First-principles data

Crystal  Symmetry  Functional  Remark  Result  experiment
Mn$_{3}$O$_{4}$F$_{2}$  P$\bar{1}$  HSE06  -  calculated least direct gap 2.31 eV  -
Ag$_{2}$SnCl$_{6}$  R$\bar{3}$  HSE06  -  calculated least direct gap 3.30 eV  -
PtHfO4  P2/m  HSE06  -  calculated least direct gap 2.36 eV  -
CaAgAsO$_{4}$  Cmcm  HSE06  -  calculated least direct gap 4.10 eV; calculated band gap with spin-orbit coupling 3.10 eV  -
CuAsF$_{5}$  P2$_{1}$  r2SCAN+rVV10  -  calculated least direct gap 1.57 eV  -
Cs$_{2}$AuNbS$_{4}$  Fddd  HSE06  -  calculated least direct gap 2.72 eV; calculated band gap with spin-orbit coupling 2.52 eV; calculated least direct gap with spin-orbit coupling 2.70 eV  -
C10H8Cl2N2S2Si  P-1  r2SCAN+rVV10  -  calculated least direct gap 2.77 eV  -
PmF$_{3}$ (promethium(III) fluoride)  I4/mmm  HSE06  4f levels left out  calculated least direct gap 7.76 eV  -
Ba$_{8}$Al$_{16}$O$_{31}$  P1  r²SCAN  -  calculated least direct gap 2.83 eV  -
BeGa2GeN4  Pmn21  HSE06  -  calculated least direct gap 4.01 eV  -
La$_{4}$AcN$_{5}$  Immm  HSE06  -  calculated least direct gap 0.62 eV; calculated band gap with spin-orbit coupling 0.47 eV; calculated least direct gap with spin-orbit coupling 0.47 eV  -
C$_{14}$H$_{14}$Br$_{2}$N$_{6}$O  P$\bar{1}$  HSE06  -  calculated least direct gap 3.79 eV; calculated band gap with spin-orbit coupling 3.79 eV  -
RbKZn2AsP  P3m1  HSE06  -  calculated least direct gap 1.27 eV; calculated band gap with spin-orbit coupling 1.19 eV  -
Ca$_{2}$YVO$_{6}$  P2$_{1}$/c  r²SCAN  -  calculated least direct gap 2.18 eV  -
NaCl-type rubidium hydride  -  HSEsol  -  calculated least direct gap 3.73 eV  optical gap 4.91 eV (at an unstated temperature, by optical transmission)
NbTeF$_{2}$  C2/m  r2SCAN+rVV10  -  calculated least direct gap 0.80 eV  -
BaCaZr$_{2}$O$_{6}$  R3  HSE06  -  calculated least direct gap 5.51 eV  -
C$_{8}$H$_{8}$ClNO  Cc  HSE06  -  calculated least direct gap 4.60 eV; calculated band gap with spin-orbit coupling 4.55 eV  -
LiGaI4  P21/c  r2SCAN+rVV10  -  calculated least direct gap 2.85 eV; calculated band gap with spin-orbit coupling 2.48 eV  -
Sr$_{4}$GeI$_{4}$  C2/m  HSE06  -  calculated least direct gap 1.01 eV; calculated band gap with spin-orbit coupling 0.94 eV; calculated least direct gap with spin-orbit coupling 1.01 eV  -
MgReO3  R3c  HSE06  -  calculated least direct gap 2.90 eV  -
C$_{9}$H$_{14}$Br$_{2}$O$_{2}$  P$\bar{1}$  HSE06  -  calculated least direct gap 6.02 eV; calculated band gap with spin-orbit coupling 6.01 eV  -
Y3SbO7  Cmcm  HSE06  -  calculated least direct gap 5.12 eV; calculated band gap with spin-orbit coupling 4.86 eV; calculated least direct gap with spin-orbit coupling 5.13 eV  -
MnGeO$_{3}$ (manganese metagermanate)  Pmma  HSE06  -  calculated least direct gap 2.78 eV  -
NaCu(IO$_{3}$)$_{3}$  P$\bar{1}$  HSE06  -  calculated least direct gap 3.88 eV; calculated band gap with spin-orbit coupling 3.65 eV  -
Mg$_{3}$Hg$_{2}$Be$_{5}$F$_{20}$  I4$_{1}$/amd  HSE06  -  calculated least direct gap 6.80 eV  -
ZnAl2Se4  I-4  HSE06  -  calculated least direct gap 3.27 eV; density 4.24 g/cm³; energy above competing phases -17 meV/atom  band gap 3.52 eV (13 K, optical energy gap), density 4.3 g/cm³
Tl$_{6}$SI$_{4}$  P4/mnc  HSEsol  -  calculated least direct gap 1.93 eV  band gap 2.1 eV
K2TiO3  Cmcm  r²SCAN  -  calculated least direct gap 3.98 eV  -
FeSe$_{3}$O$_{9}$  Cc  HSE06  -  calculated least direct gap 2.11 eV  -
Pr$_{6}$N$_{3}$S$_{4}$Cl  Pnma  HSE06  4f levels left out  calculated least direct gap 1.95 eV  -
beta-Tl$_{2}$UO$_{2}$(TeO$_{3}$)$_{2}$  -  HSE06  -  calculated least direct gap 3.28 eV; calculated band gap with spin-orbit coupling 3.06 eV; calculated least direct gap with spin-orbit coupling 3.08 eV  -